cubic Rb2Se: theory against experiment

Melting point. Calculations give 911.2 K with DFT (PBEsol) and 950 K with r2SCAN meta-GGA. Measurements give 733 °C, or 1006 K (antifluorite) and 740 °C, or 1013 K.

Lattice constant a. Calculations give 7.956 Å with DFT (PBEsol), 8.052 Å with r2SCAN meta-GGA and 8.115 Å with DFT (PBE). Experiment gives 8.019 Å (diffraction).

Volume. Calculations give 43.4 Å³/atom with optB88-vdW, 39.34 Å³/atom with DFT-LDA, 41.9 Å³/atom with WC, 44.71 Å³/atom with PET-OMat-S (machine-learned potential), 44.36 Å³/atom with CHGNet 0.3.0 (machine-learned potential), 42.42 Å³/atom with r2SCAN+D3(BJ), 42.74 Å³/atom with PW91, 44.55 Å³/atom with DFT (PBE), 44.29 Å³/atom with revTPSS, 43.72 Å³/atom with HSE06 hybrid DFT, 42.37 Å³/atom with PBE+D2, 43.38 Å³/atom with r2SCANh, 42.9 Å³/atom with PBE+D3(BJ) and 43.51 Å³/atom with r2SCAN meta-GGA. Experiment gives 42.97 Å³/atom (diffraction).

Density. Calculations give 3.2 g/cm³ with LAK, 3.27 g/cm³ with r2SCAN+rVV10, 3.1 g/cm³ with DFT (PBE), 3.296 g/cm³ with DFT (PBEsol), 3.179 g/cm³ with r2SCAN meta-GGA, 3.19 g/cm³ with r2SCANh and 3.16 g/cm³ with HSE06 hybrid DFT. In the lab it is 3.22 g/cm³ and 3.16 g/cm³ (cubic).

Heat capacity at 300 K. Calculations give 75.48 J/(K mol Rb2Se) with PET-OMAD-S (machine-learned potential) and 76.47 J/(K mol Rb2Se) with DFT (PBEsol). Measurements give 74.7 J/(mol K) (heat capacity, 298.15 K).

Cohesive energy. Calculations give 2.72 eV/atom with r2SCAN+rVV10, 2.45 eV/atom with DFT (PBE), 2.67 eV/atom with diffusion Monte Carlo on cohesion (with LDA's fixed nodes), 2.67 eV/atom with AFQMC on cohesion (with the RPA's size correction) and 2.6 eV/atom with r2SCAN meta-GGA. In the lab it is 2.78 eV per atom (heats of formation).